Calculated properties

rocksalt ScN; DFT (PBEsol); average linear CTE at 300 K 7.637 ×10⁻⁶ K⁻¹; Grüneisen constant γ at 300 K 1.754; Cp (300 K) 38.04 J/(mol K); absolute entropy at 298.15 K 29.54 J/(mol K); vs lab value: linear thermal expansion coefficient 8.1 10⁻⁶/K (Debye-Scherrer X-ray diffraction), heat capacity 37.1 J/(mol K) (298.15 K), standard entropy 29.7 J/(mol K) (298.15 K)
Al4CrO5(OH)5 (space group #8); a learned potential, harmonic, on a structure that the potential relaxed and DFT didn't; edge ratio ν_high/ν_low of the lowest-lying vibrational band gap predicted by an ML potential (1 for a gapless spectrum) 1.36; zero-point energy from a machine-learned potential 144.9 meV/atom; S_vib (298 K, MLIP) 176 J/(mol K)
ZrBeB (space group P63/mmc); PBEsol, harmonic; ratio of upper to lower edge frequency of the lowest phonon band gap (PBEsol, 1 if no gap) 1.34; E_ZPE from PBEsol phonons 77.3 meV/atom; vibrational contribution to the entropy at T = 298 K from DFT-PBEsol 45.6 J/(mol K)
PdH (space group #216); a learned potential, harmonic, on a structure that the potential relaxed and DFT didn't; edge ratio ν_high/ν_low of the lowest-lying vibrational band gap predicted by an ML potential (1 for a gapless spectrum) 4.16; zero-point energy from a machine-learned potential 102.5 meV/atom; S_vib (298 K, MLIP) 42.0 J/(mol K)
ordered CdTe0.25Se0.75 (space group #8); PET-OMAD-S (machine-learned potential); average linear CTE at 300 K 4.302 ×10⁻⁶ K⁻¹; Grüneisen constant γ at 300 K 0.453; Cp (300 K) 48.40 J/(mol K); absolute entropy at 298.15 K 89.48 J/(mol K)
MoPt2-type VPt2 (space group Immm); DFT (PBEsol); lowest zone-centre optic mode frequency (negative when imaginary) 109.7 1/cm; average linear CTE at 300 K 7.882 ×10⁻⁶ K⁻¹; Grüneisen constant γ at 300 K 2.341; Cp (300 K) 73.56 J/(mol K); absolute entropy at 298.15 K 103.23 J/(mol K)
Rh (space group Fm-3m); DFT (PBE); average linear CTE at 300 K 8.768 ×10⁻⁶ K⁻¹; Grüneisen constant γ at 300 K 2.334; Cp (300 K) 25.03 J/(mol K); absolute entropy at 298.15 K 32.52 J/(mol K); vs lab value: linear thermal expansion coefficient 8 10⁻⁶/K (at STP), Grüneisen parameter 2.2 (fcc), heat capacity 24.98 J/(mol K) (fcc, 298.15 K), standard entropy 31.5 J/(mol K) (298.15 K, evaluated compilation)
ordered ZnS0.5Se0.5 (space group #156); PET-OMAD-S (machine-learned potential); absolute entropy at 298.15 K 65.94 J/(mol K)
TaVN2 (space group #187); PET-OMAD-S (machine-learned potential); lowest zone-centre optic mode frequency (negative when imaginary) 213.6 1/cm; average linear CTE at 300 K 5.362 ×10⁻⁶ K⁻¹; CTE perpendicular to c at 300 K 4.695 ×10⁻⁶ K⁻¹; CTE ∥ c at 300 K 6.696 ×10⁻⁶ K⁻¹; Grüneisen constant γ at 300 K 1.580; Cp (300 K) 73.36 J/(mol K)
TaW2 (space group #139); PET-OMAD-S (machine-learned potential); lowest zone-centre optic mode frequency (negative when imaginary) 153.8 1/cm; average linear CTE at 300 K 5.293 ×10⁻⁶ K⁻¹; Grüneisen constant γ at 300 K 1.636; Cp (300 K) 72.12 J/(mol K); absolute entropy at 298.15 K 103.77 J/(mol K)
Ba4Hg3 (space group #220); a learned potential, quasi-harmonic to first order, at constant pressure, on a structure that the potential relaxed and DFT didn't; molar heat capacity Cp at 300 K using a machine-learning force field 178.5 J/(mol K)
Na3Y(BO3)2 (space group #19); r2SCAN, quasi-harmonic to first order, at constant pressure, with the electrons' part, if any; r2SCAN isobaric heat capacity at 300 K 214 J/(mol K)
InN (space group #216); DFT (PBEsol); average linear CTE at 300 K 3.872 ×10⁻⁶ K⁻¹; Grüneisen constant γ at 300 K 0.748; Cp (300 K) 39.32 J/(mol K); absolute entropy at 298.15 K 45.84 J/(mol K); vs lab value: InN (P63mc): heat capacity 41.2 J/(mol K) (298 K); InN (hexagonal, P63mc): standard entropy 43.5 J/(mol K) (298 K); InN (wurtzite, P63mc): linear thermal expansion coefficient 3.8 10⁻⁶/K (298 K)
Ga2PSb (space group P3m1); DFT (PBEsol); lowest zone-centre optic mode frequency (negative when imaginary) 48.21 1/cm; average linear CTE at 300 K 6.183 ×10⁻⁶ K⁻¹; CTE perpendicular to c at 300 K 6.222 ×10⁻⁶ K⁻¹; CTE ∥ c at 300 K 6.106 ×10⁻⁶ K⁻¹; Grüneisen constant γ at 300 K 0.737; Cp (300 K) 92.76 J/(mol K)
antiperovskite La3InO (space group Pm-3m); PET-OMat, quasi-harmonic to first order, at constant pressure, on a structure that the potential relaxed and DFT didn't; molar heat capacity Cp at 300 K using a machine-learning force field 120.5 J/(mol K)
Rb2PdC2 (space group #164); DFT (PBEsol); absolute entropy at 298.15 K 187.25 J/(mol K)